Simulation summary

According to r2SCAN, Pd6CsS2 (P-3) has a bulk modulus of 49 GPa.

According to HSE06, ZnCsF3 (P63/mmc) has a calculated energy band gap of 7.28 eV.

At the HSE06 level, the Al(Hf)-In(Hf) complex in monoclinic HfO2 (P21/c) (remark: the host may rearrange around Al_Hf–In_Hf(0)) shows a (0/-2) CTL above the VBM of 1.57 eV and a (0/-2) CTL below the CBM of 4.12 eV.

According to r2SCAN, Ga5Au3Ca2 (Ibam) has a mean atoms-in-molecules (AIM) basin volume for Ca of 14.4 Å³, a mean atoms-in-molecules (AIM) basin volume for Au of 27.2 Å³ and a mean atoms-in-molecules (AIM) basin volume for Ga of 17.9 Å³.

According to PBEsol, Cu3PtLa2 (Imm2) has a calculated energy band gap of 0.00 eV.

At the r2SCAN level, Ir5NiHf2 (Pbam) shows a Hf 5d PDOS at EF (states/eV/Hf atom) of 0.24, a Ni 3d PDOS at EF (states/eV/Ni atom) of 0.58 and an Ir 5d PDOS at EF (states/eV/Ir atom) of 0.55.

According to PBEsol, SrLa2Te2F4 (I4/mmm) has an E_f of -3.13 eV atom⁻¹.

At the PBEsol level, AlAgSiS4 (I-4) shows an E_f of -0.73 eV atom⁻¹.

According to r2SCAN, Pd5SrP2 (Immm) has a mean atoms-in-molecules (AIM) basin volume for Sr of 17.6 Å³, a mean atoms-in-molecules (AIM) basin volume for Pd of 17.7 Å³ and a mean atoms-in-molecules (AIM) basin volume for P of 15.2 Å³.

According to r2SCAN+U, V2MnK2O7 (P-421m) has a shear modulus of elasticity of 16.6 GPa, an E-modulus of 43.7 GPa, a Poisson coefficient of 0.31, a density of 2.81 g/cm^3, a B of 36.8 GPa and a universal anisotropy of 0.37.

According to r2SCAN, Mg6CaSr2 (P6/mmm) has a R at λ = 450 nm of 64 %, a R at λ = 550 nm of 67 %, a R at λ = 633 nm of 70 % and a R at λ = 650 nm of 71 %.

At the LDA level, Co3SnGe2 (P6/mmm) shows a volume per atom of 13.9 A^3/atom.

At the r2SCAN level, Ge5F12 (P21/c) shows a hole mass 20° off the a-axis of 2.8 mₑ, a hole effective mass at 20 degrees from the direction perpendicular to the ab plane of 4.1 mₑ and an effective mass of holes in the b direction of 31 mₑ.

According to r2SCAN, ZrSi2 on Ge(001) has an interfacial energy of 0.723 J m-2.

At the r2SCAN level, the Mo2As3(2 0 -1) surface (C2/m) (As termination above Mo and Mo) shows an electron work function of 3.92 eV.

According to r2SCAN, Nb3YO6 (P6322) has a volume per atom of 13.0 A^3/atom.

According to r2SCAN, La3Pd (Cmcm) has a ħω_p of 2.75 eV, an RMS Fermi velocity of 2.72 ×10⁵ m/s, a ρ0λ product of 19.2 ×10⁻¹⁶ Ω m², an ωp,min of 2.55 eV, a ħω_p (max) of 2.88 eV and a figure of merit ρλ along the optimal transport axis of 17.5 ×10⁻¹⁶ Ω m².

According to r2SCAN, Ga2IrNiLa (I-4m2) has a ρλ product along the least favorable axis of 17.5 ×10⁻¹⁶ Ω m².

According to r2SCAN, Mo4V5TiSc2B8C4 (Cmmm) has a magnetic moment per atom of 0.00 Bohr magnetons per atom.

According to r2SCAN+U, Sr2CoSe3O9 (P-1) has an RMS atomic displacement (Sr, a axis, 298 K) of 0.109 Å, an rms vibrational amplitude of Sr in the b direction at 298 K of 0.103 Å, a Sr c-axis RMS displacement at 298 K of 0.095 Å, an RMS atomic displacement (Co, a axis, 298 K) of 0.094 Å, an rms vibrational amplitude of Co in the b direction at 298 K of 0.096 Å and a Co c-axis RMS displacement at 298 K of 0.094 Å.

According to r2SCAN, EuCrO4 (I41/amd) has an oxygen 2p occupation number per atom of 4.7 and a normalized first moment of the occupied O 2p projected density of states about EF of -4.64 eV.

At the r2SCAN level, GaCu2LaSi (P4/nmm) shows a Cu–Si nearest-neighbor distance of 2.39 Å, a Cu–Ga nearest-neighbor distance of 2.51 Å and a La–Si nearest-neighbor distance of 3.18 Å.

According to r2SCAN, In2Sc (I41/amd) has an avg. Bader charge (Sc) of 1.35 e and an avg. Bader charge (In) of -0.68 e.

At the r2SCAN level, marcasite FeTe2 (Pnnm) (at 4.5 GPa) shows a unit cell dimension a of 5.169 Å, a unit cell dimension b of 6.159 Å, a c-axis lattice parameter of 3.822 Å, a density of 8.489 g/cm^3, a mean nearest-neighbor separation of 2.514 Å and a minimum first-shell distance around Te of 2.514 Å. When FeTe2 (Pnnm) is measured, a = 5.29, b = 6.27, c = 3.86 Å (on the paper's own axes). When FeTe2 (frohbergite, Pnnm) at ambient pressure is measured, the density is 8.094 g/cm³ (X-ray).